First-principles data

danburite (CaSi2B2O8), (100) face, O-terminated, with 2 B, 2 O and 2 O beneath, from the bulk band edges | HSE06 | surface electron affinity (EA): 0.47 eV
ordered Mg0.5Cd0.5SnAs2(001) (I-4, tetragonal), terminated by a half layer of As, with CdSn beneath, from the bulk band edges | r²SCAN+rVV10 | surface electron affinity (EA): 4.68 eV
orthorhombic Y2W3O12(100) (Pbcn, orthorhombic), O-terminated, with O and WO beneath, from the bulk band edges | r²SCAN | surface electron affinity (EA): 3.39 eV
SrCaHgAs2(110) (Cmc21, orthorhombic), 12.7 Å thick film | r²SCAN | surface electron affinity (EA): 2.38 eV
RbZn2(HPO4)(PO4) (P-1, triclinic), (010) face, O-terminated, with ZnO beneath, from the bulk band edges | r²SCAN | surface electron affinity (EA): 2.17 eV
LiCl (F-43m), (110) surface, 3.8 Å film | SCAN+rVV10 | surface electron affinity (EA): 1.40 eV
LaAlH6(10-10) (R-3m, rhombohedral), H-terminated, with 2 H and LaAl beneath, from the bulk band edges | r²SCAN | surface electron affinity (EA): 3.14 eV
ScGeBiTe4, sheet, +1% biaxial strain in its plane | PBEsol (remark: doubtful) | electron affinity (EA): 4.89 eV
Ba5Co5O14 (C2), (100) surface, ending in Ba2CoO2 over O, from the bulk band edges | r²SCAN+U | surface electron affinity (EA): 3.23 eV
AgPdZr2F11 (C2/m), (11-1) surface, ending in F over F and Zr, from the bulk band edges | r²SCAN | surface electron affinity (EA): 5.32 eV
La2O2(CN2) (P-3m1, trigonal), (0001) face, O-terminated, with La beneath, from the bulk band edges | HSE06 | surface electron affinity (EA): 0.96 eV
Dy3GaS6(010) (Cmc21, orthorhombic), terminated by 2 S, with S beneath, from the bulk band edges | r²SCAN (remark: 4f levels left out) | surface electron affinity (EA): 4.70 eV
CsNaZnS2 (C2/c), (100) surface, 10.0 Å film | mTASK | surface electron affinity (EA): 0.58 eV
HfPt2S3Se3, Te substituting for S (site 2 of 3) in a sheet, 1 in 9 | TM | electron affinity (EA): 4.53 eV
Sb2AsS2(100) (C2/m, monoclinic), Sb-terminated, with S and AsS beneath, from the bulk band edges | r²SCAN+rVV10 | surface electron affinity (EA): 3.78 eV
SbSe2, atomically thin sheet | r²SCAN | electron affinity (EA): 3.93 eV
monoclinic InSe(001) (C2/m, monoclinic), Se-terminated, with In beneath, from the bulk band edges | HSE06 | surface electron affinity (EA): 4.08 eV; vs lab value: InSe (layered, R3m): surface electron affinity 4.45 eV (few layers)
ZrS3(101) (P21/m, monoclinic), S-terminated, with ZrS, S and S beneath, from the bulk band edges | HSE06 | surface electron affinity (EA): 4.34 eV
GaTe (R-3m, rhombohedral), atomically thin sheet, 1L | r²SCAN+D3(BJ) | surface electron affinity (EA): 3.68 eV
NaSrBO3 (P21/c), (001) surface, ending in Na over O, from the bulk band edges | HSE06 | surface electron affinity (EA): -1.02 eV
SiTe(010) (Cmc21, orthorhombic), Te-terminated, with Si beneath, from the bulk band edges | r²SCAN+rVV10 | surface electron affinity (EA): 4.03 eV
half-Heusler NbRuSb(110) (F-43m, cubic), NbRuSb-terminated, with NbRuSb beneath, from the bulk band edges | HSE06 | surface electron affinity (EA): 3.48 eV
ordered CuAlTe1.5S0.5(11-1) (C2, monoclinic), Al-terminated, with Te beneath, from the bulk band edges | HSE06 | surface electron affinity (EA): 3.48 eV
α-V2O5(001) (Pmmn, orthorhombic), O-terminated, with V beneath, from the bulk band edges | HSE06 | surface electron affinity (EA): 6.38 eV; vs lab value: V2O5 (Pmmn): surface electron affinity 6.46 eV
PbO2(001) (Pnma, orthorhombic), 8.5 Å thick film | AM05 (remark: doubtful: the cells may differ in a second way, such as a distortion that only some of them made, so their differences needn't come from the stated change) | surface electron affinity (EA): 7.35 eV
kagome-staircase Ni3V2O8(110), O-terminated, with a half layer of O and NiVO beneath, from the bulk band edges | r²SCAN+U | surface electron affinity (EA): 5.03 eV
BaNb4O11(10-10) (P6322, hexagonal), terminated by a half layer of Nb2O2, with 2 O and 2 O beneath, from the bulk band edges | r²SCAN | surface electron affinity (EA): 5.24 eV
CuAlTe2 (Pm, monoclinic), atomically thin sheet, 2L | HISS | surface electron affinity (EA): 3.09 eV
KAg3Te2 (C2/m), (110) surface, 4.3 Å film | MS-B86bl | surface electron affinity (EA): 2.33 eV
TiSn4O10(012) (P-1, triclinic), terminated by 5 O, with 5 Sn beneath, from the bulk band edges | r²SCAN | surface electron affinity (EA): 5.76 eV
MnV4Se8(111) (F-43m, cubic), V-terminated, with 3 Se beneath, from the bulk band edges | r²SCAN | surface electron affinity (EA): 3.96 eV
SnTe (Pnma, orthorhombic), atomically thin sheet, 2L | HSE06 | surface electron affinity (EA): 3.47 eV; vs lab value: SnTe (cubic, Fm-3m): surface electron affinity 4.5 eV (298 K)